Computed values

compound & symmetry & case & theory & remark & result & measured \\
\hline
Ca3(BH4)3(BO3) & Cmc21 & - & r2SCAN & - & pressure derivative of the band gap 37.9 meV/GPa; calculated V(dE_g/dV) -1.89 eV; calculated direct-gap volume deformation potential a_V -1.89 eV; inverse volume compressibility 49.8 GPa & - \\
TaNbIrPd & Pmmm & 193Ir Mössbauer spectrum & r2SCAN & - & Ir Mössbauer shift δ (w.r.t. Ir metal) 1.16 mm/s & - \\
Zr3Zn11 & Immm & - & r2SCAN & - & smallest zinc–zinc separation d_min 2.40 angstrom; shortest Zr–Zn bond length 2.91 angstrom & - \\
SrCo2F6 & P-31m & at 300 K & r²SCAN+U & - & lattice contribution to the thermal conductivity parallel to a 3.9 W/(m·K); κ_L,b 3.9 W/(m·K); lattice thermal conductivity along the c axis 3.1 W/(m·K) & - \\
TiPt2S2Se4 & P3m1 & at 1 GPa & r²SCAN+D3(BJ) & - & softest optical mode frequency at q = 0 (negative if unstable) 26.71 cm^-1 & - \\
BaUO4 & Pbcm & (001) surface plane, outermost layer a half-occupied layer of BaO, subsurface O, from the bulk band edges & HSE06 & - & E_vac − E_VBM 5.39 eV & - \\
Ni2InSi & P63/mmc & - & r2SCAN & - & modulus of the indium nuclear quadrupole coupling e²Qq/h 15.7 MHz; highest nuclear quadrupole resonance frequency of indium 2.62 MHz; zz component of the Si electric-field-gradient tensor in its principal axis system 7.05 ×10²¹ V/m²; silicon electric field gradient (EFG) asymmetry parameter 0.00 & - \\
Tl3Ce2VSe6 & C2/m & - & r²SCAN+rVV10 & - & average volume per atom 28.1 A^3/atom & - \\
Mg3Se2S & P63/mmc & (30-32) surface plane & r2SCAN & - & surface energy σ 0.67 J/m2 & - \\
YCo2AsN & Cmcm & - & r2SCAN & - & B_0 159 GPa & - \\
Nb2Se3 & P3m1 & - & r²SCAN+rVV10 & - & average QTAIM charge of Nb 1.33 e; average QTAIM charge of Se -0.89 e & - \\
CaCuSb2 & P4/nmm & - & PBEsol & - & average volume per atom 22.9 A^3/atom & - \\
CuPtSbSe3 & P212121 & - & r²SCAN shifted to the HSE06 gap & - & calculated excess of the optical onset over the energy gap 0.10 eV; direct absorption onset at α = 10 μm⁻¹ 1.34 eV; 589 nm absorption coefficient due to k-conserving transitions 57 per μm; theoretical maximum power conversion efficiency of a 0.5 μm thick solar cell from direct absorption 29.6 % & - \\
Sr2Pd3Zn5 & Ibam & - & r2SCAN & - & CIE L* 88; color coordinate a* -2; CIELAB b* 10; colour coordinate C* (CIELAB) 10 & - \\
CrVO4-type InPO4 & - & free carriers (electrons) & r²SCAN with spin–orbit coupling & - & Seebeck coefficient α for a doping density of 1e+18/cm³ at 300 K -370 μV/K; Seebeck coefficient α for a doping density of 1e+19/cm³ at 300 K -183 μV/K; Seebeck coefficient α for a doping density of 1e+20/cm³ at 300 K -54 μV/K & - \\
monoclinic ZrO2 & P21/c & Ca on Zr's site next to Mg on Zr's site & PBE0 & the host may rearrange around Ca_Zr–Mg_Zr(-2) & E(-2/-4) - E_VBM 2.41 eV & - \\
NdMnGe & P4/nmm & - & r2SCAN & 4f moments left out & site magnetic moment (max.) 3.90 μ_B; magnetisation μ_0M 0.00 T; absolute value of the spin polarization at E_F 0.00 %; FM stabilisation energy against the most favourable competing order -171 meV per magnetic atom & ordered moment 3.17 μB (for Mn, 2 K, neutron powder diffraction) \\
TaNbCu2Al2 & Amm2 & - & r2SCAN & - & modulus of the niobium nuclear quadrupole coupling e²Qq/h 12.5 MHz; highest nuclear quadrupole resonance frequency of niobium 2.05 MHz & - \\
K5GaO4 & Pmmn & - & r²SCAN shifted to the HSE06 gap & - & refractive index n along [100] at λ = 589 nm 1.69; refractive index at 589 nm for light polarized along b 1.70; n_c(589 nm) 1.67 & - \\
Sr2Mn3Sb2O2 & I4/mmm & - & r2SCAN & - & one-dimensional rms displacement of Sr atoms at 0 K 0.043 angstrom; one-dimensional rms displacement of Mn atoms at 0 K 0.047 angstrom; one-dimensional rms displacement of Sb atoms at 0 K 0.038 angstrom; one-dimensional rms displacement of O atoms at 0 K 0.064 angstrom & - \\
MnFe3B3 & Pnma & double counting: fixed, bands: pbesol, kelvin: 600 & PBEsol+DMFT at 600 K with a fixed double counting, paramagnetic & - & gap in the paramagnetic DMFT spectral function 0.0 eV; long-lived local magnetic moment (DMFT) 2.02 μ_B; instantaneous local moment (DFT+DMFT) 2.66 μ_B & - \\
NdSmGeI2 & P3m1 & - & HSE06 & 4f levels left out & calculated band gap 0.40 eV & - \\
Ca3SbAs & Pmmn & - & r²SCAN with spin–orbit coupling & The undoped crystal's own electrons and holes change the coefficient by 10 μV/K or more up to 10¹⁸ per cm³ at 900 K, and the second set's often at heavier doping and lower temperature too. Those values hang on the gap, and on giving electrons and holes the same relaxation time. r2SCAN usually makes a gap too narrow. HSE06 gives these bands a gap of 1.19 eV & a-axis Seebeck coefficient α_a (undoped, T = 600 K) -598 μV/K; a-axis Seebeck coefficient α_a (undoped, T = 900 K) -372 μV/K; thermoelectric power of the undoped crystal parallel to the b axis at 600 K 691 μV/K; thermoelectric power of the undoped crystal parallel to the b axis at 900 K 492 μV/K; undoped c-axis Seebeck coefficient at 600 K -813 μV/K; undoped c-axis Seebeck coefficient at 900 K -683 μV/K & - \\
Rb2NaVOF5 & I4mm & - & r²SCAN+U & - & hole effective mass in the ab plane 13 m0 & - \\
CaCuAl3 & Pnma & - & r2SCAN & - & plasma frequency ω_p 4.14 eV; v_F,rms 6.70 ×10⁵ m/s; ρλ 20.4 ×10⁻¹⁶ Ω m²; minimum plasma frequency 2.13 eV; Drude plasma energy (maximum over directions) 5.80 eV; ρλ along the most favorable axis 10.8 ×10⁻¹⁶ Ω m² & - \\
Ba2MnPtO6 & P-3m1 & - & r²SCAN+U & - & energy separation to the next valence band of the same spin 0.01 eV & - \\
Pt5AgP & P4/mmm & - & r²SCAN+rVV10 & with spin-orbit coupling & energy above the lowest-energy combination of other phases 33 meV/atom & - \\
Rb4FeTeCl12 & P4/mmm & - & r²SCAN+U+rVV10 & - & density of states at the Fermi energy including spin-orbit interaction 0.32 per eV per atom & - \\
WPt12Sn3 & P4/mmm & - & r2SCAN & - & plasma frequency ω_p 2.57 eV; v_F,rms 3.22 ×10⁵ m/s; ρλ 26.7 ×10⁻¹⁶ Ω m²; minimum plasma frequency 1.87 eV; Drude plasma energy (maximum over directions) 2.85 eV; ρλ along the most favorable axis 21.9 ×10⁻¹⁶ Ω m² & - \\
La2Rh3InGe4 & P-4m2 & - & r2SCAN & - & modulus of the indium nuclear quadrupole coupling e²Qq/h 78.1 MHz; highest nuclear quadrupole resonance frequency of indium 13.0 MHz & - \\
NiAuSe2 & P21/m & - & HSE06 & - & maximum absolute local magnetic moment on Ni (atomic-sphere integration) 1.16 μ_B & - \\
Ca3AgAu4 & P4/mmm & - & r2SCAN & - & imaginary part of the interband dielectric function at 3 eV 4.5; imaginary part of the interband dielectric function at 5 eV 4.4 & - \\